| compound | space group | case | functional | Sommerfeld constant [mJ/(mol K²)] | measured |
|---|---|---|---|---|---|
| vanadium tetraphosphide (VP₄) | C2/c, monoclinic | - | PBEsol+DMFT | 7.585 | - |
| Co3SiTe4 | I-42m | - | PBEsol+DMFT | 43.304 | - |
| AlB2-type niobium diboride (NbB2) | - | +2.4% shear strain between [11-20] and [0001] | PBEsol+DMFT | 2.565 | NbB2 (P6/mmm): Sommerfeld coefficient 2.22 mJ/(mol K²) (roughly, below 10 K, by relaxation calorimetry, on a polycrystal) |
| dicobalt nitride (Co₂N) | Pbcn, orthorhombic | - | PBEsol+DMFT | 12.372 | - |
| DyCo₂Si₂ | I4/mmm, tetragonal | - | PBEsol+DMFT | 8.070 | - |
| CoAu₂Al₂ | I4/mmm, tetragonal | - | PBEsol+DMFT | 68.40 | - |
| CsCl-type ruthenium monosilicide (RuSi) | Pm3̄m, cubic | - | PBEsol+DMFT | 0.602 | - |
| dinickel germanide (Ni₂Ge) | P6₃/mmc, hexagonal | -1% biaxial strain in the (11-20) plane | PBEsol+DMFT | 5.223 | - |